Computed values

At the r2SCAN+U level, MnPuO4(OH)2 (Cm) shows an unsigned on-site spin magnetic moment (Mn, w/ SOC) of 3.24 Bohr magnetons, an unsigned on-site spin magnetic moment (Pu, w/ SOC) of 1.12 Bohr magnetons and a net spin magnetic moment including spin–orbit interaction of 4.92 μB per formula unit.
At the r2SCAN+rVV10 shifted to the HSE06 gap level, C10H4Fe2O7S (P-1) shows an index of refraction at 25° to the a-axis for a wavelength of 589 nm of 1.90, an index of refraction at 9° to the b-axis for a wavelength of 589 nm of 1.99 and a n(589 nm) at 17° from c of 2.09.
At the r2SCAN+rVV10 level, Se2S (C2) shows a phonon cutoff frequency of 347 cm-1, an average phonon wavenumber of 163 cm-1, a Debye characteristic temperature from the first moment of the phonon spectrum of 312 K, a largest phonon band gap of 81 cm-1, an E_ZPE of 30.3 meV/atom and a constant-volume specific heat (Cv, 298 K) of 0.368 J g⁻¹ K⁻¹.
At the r2SCAN with HSE06 band edges level, H at an interstitial site (H_i) in strontium copper indium sulfide (SrCuInS3) (P21/m) shows a zero-phonon line (ZPL) for hole capture at q = 0 of 1.30 eV, a relaxation energy E_rel (hole capture, initial charge 0) of 0.53 eV, a luminescence peak if a centre of charge 0 captures a hole radiatively of 0.76 eV and an emission FWHM at room temperature for hole capture in charge state 0 of 0.43 eV.
According to MACE-MPA-0+D3(BJ) (machine-learned potential), ordered Cd0.6Hg0.4Se0.6Te0.4 (Cm) has a Debye temperature derived from elastic moduli of 143.4 K.
At the r2SCAN+U level, magnesium vanadium oxide (MgV4O8) (C2) shows a bulk modulus of 132 GPa.
At the r2SCAN+U level, lutetium vanadium fluoride (LuVF6) (C2/m) shows an n-type DOS effective mass of 3.8 m_e, a Nc at room temperature of 1.9e+20 per cm³, an energy separation to the next conduction band of the same spin of 2.09 eV, an absolute energy difference between the majority- and minority-spin conduction band edges of 1.24 eV, an effective hole mass of 18 m_e and a hole density-of-states effective mass of 11 m_e.
According to SevenNet-l3i5 (machine-learned potential), AuSbF6 (R-3) has a formation enthalpy of -1.86 eV per atom.
At the DFT-r2SCAN level, the (0001) surface of HfNbMn3Ge (P63mc) shows a surface formation energy of 2.43 J/m^2.
At the r2SCAN + SOC level, CaPdTe (P63/mmc) (remark: The undoped crystal's own electrons and holes change the coefficient by 10 μV/K or more up to 10¹⁸ per cm³ at 300 K, up to 10¹⁹ at 600 K and up to 10²⁰ at 900 K, and the second set's often at heavier doping and lower temperature too. Those values hang on the gap, and on giving electrons and holes the same relaxation time. r2SCAN usually makes a gap too narrow. HSE06 gives these bands a gap of 0.14 eV) shows an intrinsic a-axis conductivity per unit relaxation time (σa/τ) at room temperature of 0.63 ×10¹⁸ per Ω m s, an intrinsic a-axis conductivity per unit relaxation time (σa/τ) at T = 600 K of 2.4 ×10¹⁸ per Ω m s, an intrinsic a-axis conductivity per unit relaxation time (σa/τ) at T = 900 K of 6.3 ×10¹⁸ per Ω m s, a c-axis electrical conductivity per relaxation time σ/τ of the undoped material at room temperature of 0.074 ×10¹⁸ per Ω m s, a c-axis electrical conductivity per relaxation time σ/τ of the undoped material at 600 K of 0.38 ×10¹⁸ per Ω m s and a c-axis electrical conductivity per relaxation time σ/τ of the undoped material at 900 K of 1.3 ×10¹⁸ per Ω m s.
According to DFT-r2SCAN, CaNiSiN (P4/nmm) has a bulk modulus of 127 GPa.
According to DFT-r2SCAN, lanthanum gold germanide (LaAu2Ge) (P63/mmc) has a Ge NQCC (absolute value) of 37.7 MHz and a max. NQR freq. (Ge) of 6.29 MHz.
At the DFT-r2SCAN level, Co-Fe-B metallic glass (18 at.% Fe and 10 at.% B, balance Co) (remark: a learned potential made the glass; this method failed its lab check) shows a κ_lat at room temperature of 0.99 W/m-K.
According to DFT-r2SCAN, LaAuGe (P63/mmc) has a volume of 24.0 A^3/atom. In the lab, LaAuGe (P63mc) shows a volume of 23.45 Å³/atom (diffraction).
At the DFT-r2SCAN level, VNi9Ga2 intermetallic (P4/mmm) shows a V local moment of -0.14 Bohr magnetons.
At the r2SCAN+rVV10 level, Ba3InP3 (Cmce) shows a bulk modulus of 44 GPa.